Computed values

crystal; space group; case; expt.; theory; result
Y2ZnCrO6; P-1; -; -; r2SCAN+U; bulk modulus 167 GPa
Ba2RhPdIn4; No. 38; -; -; r²SCAN; bulk modulus 45 GPa
GeTa2O6; No. 15; -; -; DD-r2SCANH with spin-orbit coupling; computed band gap 3.82 eV
rutile GeO2; P42/mnm; +3.6% shear strain between [001] and [100]; "unstrained GeO2 (P42/mnm): electronic permittivity = 4.4 (along c); unstrained GeO2 (tetragonal, rutile, P42/mnm): refractive index = 2.05"; SOGGA; "lowest optical phonon at the zone centre (negative if imaginary) 147.8 cm⁻¹; mean electronic relative permittivity 4.390; long-wavelength refractive index (mean over directions) 2.095"
NbIrSn; No. 216; -; -; HSE06; formation energy -0.75 eV per atom
C17H15N3O3; Cc; -; -; r2SCAN+rVV10; formation energy -0.07 eV per atom
Pd5AuIn3; No. 193; -; -; r²SCAN; "mean Bader charge (Pd) -0.39 e; mean Bader charge (Au) -0.32 e; mean Bader charge (In) 0.76 e"
Rh2CuAl3; No. 65; -; -; r²SCAN; "plasma frequency 5.59 eV; rms Fermi velocity 6.37 ×10⁵ m/s; resistivity times mean free path 11.2 ×10⁻¹⁶ Ω m²; lowest plasma frequency 4.78 eV; highest plasma frequency 6.07 eV; resistivity times mean free path along best axis 9.68 ×10⁻¹⁶ Ω m²"